Simulation summary

Calculations on KNiH9C2O10 (P-1, no. 2) with HSE06 yield a computed bandgap energy of 5.92 eV.
Calculations on SrRhSbO6 (P312, no. 149) with HSE06 yield a computed bandgap energy of 1.40 eV.
Calculations on wurtzite-derived Zn2PN3 (structure from r2SCAN relaxation) with LC-ωPBE yield a computed bandgap energy of 9.70 eV. Measurements on it find a band gap of 4.2 eV (powder, N K-edge X-ray emission and absorption spectroscopy).
With HSE06+D3, we obtain for ScHI2 (R3m, no. 160) (applied [1-100]–[0001] shear of +3%) a computed bandgap energy of 2.91 eV.
With HSE06, we obtain for Na2Hg3S4 (Pbca, no. 61) a computed bandgap energy of 2.21 eV.
With HSE06, we obtain for C12H14Cu3N16O6 (P-1, no. 2) a computed bandgap energy of 2.52 eV.
Calculations on NaAgSr2Cl6 (R3, no. 146) with HSE06 yield a computed bandgap energy of 5.07 eV.
With WC, we obtain for LaPtGaN (P4/nmm, no. 129) (+2.4% uniaxial deformation along [100]) a computed bandgap energy of 0.00 eV.
Calculations on Ba3Zr2S7 (Cmmm) with HSE06 yield a computed bandgap energy of 1.15 eV. When Ba3Zr2S7 (P42/mnm) is measured, the band gap is 1.28 eV (single crystal, 295 K, photoluminescence peak).
With HSE06, we obtain for Sc4C2SbTe (P-6m2, no. 187) a computed bandgap energy of 0.00 eV.
Calculations on RbCuHfTe3 (P21/m, no. 11) with HSE06 yield a computed bandgap energy of 0.72 eV.
Calculations on Cs2B2S7 (C2/c, no. 15) with HSE06 yield a computed bandgap energy of 3.86 eV.
Calculations on LiFe2OF5 (Pc) with HSE06 yield a computed bandgap energy of 4.27 eV.
Calculations on Ag2InAsSe4 (I-4, no. 82) (using the Ag2InAsTe4 cell parameters) with HSE06 yield a computed bandgap energy of 1.27 eV.
With HSE06, we obtain for NiMnSe3 (R-3, no. 148) a computed bandgap energy of 0.00 eV.
Calculations on RbCeCdS3 (Cmcm) with HSE06 yield a computed bandgap energy of 3.38 eV.